Computed values

Q: What does mBEEF give for cubic ZnNi4Sc [F-43m] (remark: doubtful: it includes the strain energy of another functional's geometry)?
A: The formation energy from the elements is -0.41 eV atom⁻¹.

Q: What does BEEF-vdW give for tetragonal CuMgP [P4/nmm]?
A: The formation energy from the elements is -0.41 eV atom⁻¹.

Task: estimate the DFT-LDA result for IrCuO4 [Cmmm] (remark: doubtful).
Answer: formation energy from the elements -0.94 eV atom⁻¹

Task: estimate the r²SCAN result for monoclinic TaLaCa2O6 [Pc].
Answer: formation energy from the elements -3.45 eV atom⁻¹

Q: What does HSE06+D3 give for P2Se3 [P21/c]?
A: The formation energy from the elements is -0.06 eV atom⁻¹.

Task: estimate the r2SCAN+D3(BJ) result for NICl6 [P-421m].
Answer: formation energy from the elements 0.05 eV atom⁻¹

Q: What does r2SCAN+rVV10 give for rhombohedral SnS (tin(II) sulfide) [R3]?
A: The formation energy from the elements is -0.46 eV atom⁻¹.
Experiment gives SnS (Pnma) a formation enthalpy of -100 kJ/mol, or -0.5182 eV/atom (298 K).

Task: estimate the r2SCAN+rVV10 result for trigonal W2ZrS4Se2 [P-3m1].
Answer: formation energy from the elements -0.88 eV atom⁻¹

Task: estimate the r²SCAN result for rhombohedral Ga3O3N [R-3m].
Answer: formation energy from the elements -1.63 eV atom⁻¹

Task: estimate the r²SCAN result for orthorhombic InRuMg [Amm2].
Answer: formation energy from the elements -0.10 eV atom⁻¹

Q: What does r²SCAN give for NiPd2 [I4/mmm]?
A: The formation energy from the elements is -0.02 eV atom⁻¹.

Q: What does PET-MAD-S 1.6 (machine-learned potential) give for hexagonal V2SiN2S2 [P-6m2]?
A: The formation energy from the elements is -1.00 eV atom⁻¹.

Q: What does GGA-PBEsol give for trigonal Zn2Rh3Sb [P-3m1]?
A: The formation energy from the elements is -0.44 eV atom⁻¹.

Task: estimate the r²SCAN result for tetragonal Tb2O2S (terbium oxysulfide) [I4/mmm].
Answer: formation energy from the elements -3.37 eV atom⁻¹
As measured, Tb2O2S (P-3m1) has a formation enthalpy of -1763 kJ/mol (powder, average of compiled experimental values).

Task: estimate the GGA-PBEsol result for monoclinic PbBaAs [P21/m] (remark: doubtful: it relaxed to a cell whose proportions differ from the given one's by over 8%).
Answer: formation energy from the elements -0.60 eV atom⁻¹

Task: estimate the r2SCAN+rVV10 result for monoclinic Sb2I2F11 [C2].
Answer: formation energy from the elements -2.12 eV atom⁻¹